Computed values

| crystal | symmetry | case | theory | remark | result | measured |
|---|---|---|---|---|---|---|
| Ba$_{4}$SrFe$_{3}$O$_{12}$ | Im-3m, #229 | - | r2SCAN+U | - | on-site magnetic moment m_Fe 3.11 Bohr magnetons | - |
| Sc$_{2}$MnCu$_{3}$ | P6$_{3}$/mmc, #194 | - | r2SCAN + SOC | - | orbital magnetic moment of copper with spins along the a axis 0.006 Bohr magnetons | - |
| W$_{2}$MoSe$_{2}$S$_{4}$ | P3m1, #156 | - | r2SCAN+rVV10 | - | D$_{calc}$ 7.10 g/cm3 | - |
| potassium tantalate | Pm-3m, #221 | - | r²SCAN | - | atomic volume 12.7 A^3/atom | volume = 12.69 Å³/atom (298 K, diffraction) |
| B-tantalum pentoxide | C2/c, #15 | - | r²SCAN | - | shear modulus of elasticity 78 GPa; Young's modulus E 197 GPa | Ta2O5 (phase not stated): shear modulus = 58 GPa (effective C44 of textured sputtered film, surface acoustic waves), Young's modulus = 144 GPa (film, dual ion beam sputtered, after annealing) |
| Zn$_{3}$AgCu$_{2}$ | P4/mmm, #123 | - | GGA-PBEsol | - | atomic volume 13.3 A^3/atom | - |
| CsLiNpO$_{3}$ | Cmcm, #63 | - | r²SCAN | - | electron DOS mass m$_{de}$ 3.9 m0; conduction band effective density of states N$_{c}$ at 300 K 1.9e+20 cm^-3; separation between the lowest conduction band and the next one of the same spin 0.07 eV; energy separation to the opposite-spin conduction band minimum 0.86 eV; m$_{h}$* 13 m0; m*$_{DOS}$,h 10 m0 | - |
| InHfF6 | Fm-3m | - | r²SCAN | - | average Bader volume of In 17.5 Å³; average Bader volume of Hf 9.8 Å³; average Bader volume of F 17.6 Å³ | - |
| FeInCrF6 | C2 | - | r2SCAN+U | - | electron effective mass at 2° from the c axis 2.1 m0; electron effective mass along [010] 2.6 m0; electron mass in a direction 2° away from the perpendicular to the b–c plane 2.7 m0 | - |
| Cu3TiSe4 | P-43m | - | r²SCAN | - | compression modulus 32 GPa | - |
| Au$_{3}$ZnGa$_{2}$ | Pmmn, #59 | - | r²SCAN | - | elastic stiffness C11 111 GPa; elastic stiffness C12 85.8 GPa; elastic stiffness C13 78.6 GPa; elastic stiffness C22 108 GPa; elastic stiffness C23 80.1 GPa; elastic stiffness C33 244 GPa | - |
| TiV$_{8}$ | C2/m, #12 | - | r²SCAN | - | atomic volume 14.1 A^3/atom | - |
| CsCuGaF$_{6}$ | Imma, #74 | - | r2SCAN+U | - | Cu quadrupolar coupling magnitude 158 MHz; highest ν$_{NQR}$(Cu) 78.8 MHz; principal component of the electric field gradient at the gallium site 5.41 ×10²¹ V/m²; (V$_{xx}$ − V$_{yy}$)/V$_{zz}$ at the Ga site 0.06; Ga quadrupolar coupling magnitude 22.4 MHz; highest ν$_{NQR}$(Ga) 11.2 MHz | - |
| CuPSe | Pnma, #62 | - | r²SCAN | - | atomic volume 19.3 A^3/atom | - |
| Ba$_{3}$Al$_{3}$As$_{5}$ | R-3c, #167 | barium interstitial ($\mathrm{Ba_{i}}$), Δμ at the growth limit of lowest defect ΔH$_{f}$ | r2SCAN+rVV10 with HSE06 band edges | further charges may be stable | midgap formation energy 1.10 eV | - |
| barium hexathiohypodiphosphate | P2$_{1}$/c, #14 | fluorine incorporated on the sulfur sublattice ($\mathrm{F_{S}}$), Wyck. 4e, frac. coords [0.14, 0.21, 0.96] | r2SCAN+rVV10 with HSE06 band edges | further charges may be stable | (+/-) defect level above the top of the valence band 2.11 eV; (+/-) defect level below the bottom of the conduction band 2.19 eV | - |
| Hf$_{3}$Co$_{2}$Cu | P4/mmm, #123 | - | r²SCAN | - | nearest-neighbour Hf–Co distance 2.74 Å; nearest-neighbour Hf–Cu distance 2.79 Å | - |
| YNi$_{2}$GaSi | P4/nmm, #129 | - | r²SCAN | - | a-axis resistivity at 300 K 19 μΩ-cm; electrical resistivity along the c axis at 300 K 34 μΩ-cm | - |
| Ti$_{4}$SnBi | C2/m, #12 | - | r²SCAN | - | average partial charge on titanium by Bader partitioning 0.62 e; average partial charge on tin by Bader partitioning -1.27 e; average partial charge on bismuth by Bader partitioning -1.20 e | - |
| Ba3AlSb2O9 | P-3m1 | - | r²SCAN | - | daylight transmittance of a 10 nm film 84 %; hyperbolic window width 0.85 eV; mean imaginary dielectric constant ε₂ due to interband transitions at wavelengths of 800 to 2500 nm 0.03 | - |
| Zn3Se2S | Cc | - | r²SCAN | - | elastic stiffness C44 27.9 GPa; elastic stiffness C55 27.7 GPa; elastic stiffness C66 36.0 GPa; elastic stiffness C15 11.6 GPa; elastic stiffness C25 -11.5 GPa; elastic stiffness C35 -0.1 GPa | - |
| CuAuS | Cmcm, #63 | - | r²SCAN | - | highest LO frequency of the IR-active modes 395 cm^-1 | - |
| strontium pyroniobate | Cmcm, #63 | - | r²SCAN | - | energy above the ground-state hull 6 meV/atom; cohesive energy 6.50 eV per atom; D$_{calc}$ 5.10 g/cm3 | Sr2Nb2O7 (Cmc21): density = 5.1 g/cm³ (X-ray density) |
| Zr$_{5}$Si$_{3}$N(0001) surface | P6$_{3}$/mcm, #193 | outermost layer Zr$_{2}$N, subsurface Zr$_{3}$Si$_{3}$ and, on the other side, outermost layer Zr$_{3}$Si$_{3}$, subsurface Zr$_{2}$N | r²SCAN | - | mean surface excess energy per unit area 2.04 J m⁻²; average isotropic surface stress (positive = tensile) 1.0 N/m | - |